{"formula": "alpha-molybdenum disilicide", "xc": "r2SCAN+rVV10", "volume [Å3/atom]": 13.3, "measured": "volume 13.42 Å³/atom (diffraction)"}
{"formula": "Pd3Pt", "sg": "I4/mmm", "xc": "DFT-r2SCAN", "volume [Å3/atom]": 15.0}
{"formula": "Li2CuSn", "sg": "No. 216", "xc": "DFT-r2SCAN", "volume [Å3/atom]": 15.4, "measured": "volume 15.49 Å³/atom (diffraction)"}
{"formula": "Co3GaAl2In", "sg": "No. 12", "xc": "PET-OMat-S (machine-learned potential)", "volume [Å3/atom]": 14.2}
{"formula": "Hf2NbMn3", "sg": "No. 194", "xc": "DFT-r2SCAN", "volume [Å3/atom]": 16.8}
{"formula": "Mg7Ag2Au2", "sg": "No. 44", "xc": "DFT-r2SCAN", "volume [Å3/atom]": 19.1}
{"formula": "LuInO2F2", "sg": "Pc", "xc": "r2SCAN+D4", "volume [Å3/atom]": 12.9}
{"formula": "TiPdGe", "sg": "No. 189", "case": "+3.6% biaxial strain in the (0001) plane", "xc": "r2SCAN-L", "volume [Å3/atom]": 16.0, "measured": "unstrained TiPdGe (P-62m): volume 15.52 Å³/atom (293 K, diffraction)"}
{"formula": "MgZn3S2Se2", "sg": "No. 38", "xc": "DFT-HSE06", "volume [Å3/atom]": 22.2}
{"formula": "YbCoNiSi2", "sg": "F222", "xc": "DFT-r2SCAN", "remark": "doubtful", "volume [Å3/atom]": 14.7}
{"formula": "In6AsP5", "sg": "C222", "xc": "r2SCAN+rVV10", "volume [Å3/atom]": 25.9}
{"formula": "Ta2Pd2GeSi", "sg": "No. 26", "xc": "HSEsol", "volume [Å3/atom]": 14.9}
{"formula": "Rh2Ga2Ge", "sg": "P-3m1", "xc": "DFT-r2SCAN", "volume [Å3/atom]": 15.5}
{"formula": "SrHf(AsO4)2", "sg": "C2/m", "xc": "DFT-r2SCAN", "volume [Å3/atom]": 14.8}
{"formula": "Ta4NbTiC3", "sg": "P3m1", "xc": "DFT-r2SCAN", "volume [Å3/atom]": 13.7}
{"formula": "cobalt triantimonide skutterudite", "xc": "BLYP", "volume [Å3/atom]": 25.4, "measured": "volume 23.05 Å³/atom (diffraction)"}
{"formula": "AlNi", "sg": "No. 12", "case": "+1.5% biaxial strain in the (001) plane", "xc": "DFT-r2SCAN", "volume [Å3/atom]": 12.9, "measured": "unstrained AlNi (Pm-3m): volume 11.96 Å³/atom (diffraction)"}
{"formula": "NiRh3", "sg": "No. 47", "xc": "DFT-r2SCAN", "volume [Å3/atom]": 13.1}
{"formula": "CdZn4S3Te2", "sg": "No. 160", "case": "+1.5% biaxial strain in the (11-20) plane", "xc": "PET-OMAD-S (machine-learned potential)", "volume [Å3/atom]": 24.1}
{"formula": "Y2C electride", "sg": "R-3m", "case": "+0.8% biaxial strain in the (0001) plane", "xc": "HSE12s", "volume [Å3/atom]": 23.4, "measured": "unstrained Y2C (R-3m): volume 22.71 Å³/atom (diffraction)"}
{"formula": "FrPdH2", "sg": "No. 63", "xc": "DFT-r2SCAN", "volume [Å3/atom]": 23.3}
{"formula": "Na3Tl3SnI8", "sg": "R-3m", "xc": "r2SCAN+rVV10", "volume [Å3/atom]": 39.2}
{"formula": "InGa3NAs3", "sg": "No. 38", "xc": "GFN1-xTB (tight binding)", "volume [Å3/atom]": 21.3}
{"formula": "WPdNi", "sg": "No. 63", "xc": "PET-OMat-S (machine-learned potential)", "volume [Å3/atom]": 13.8}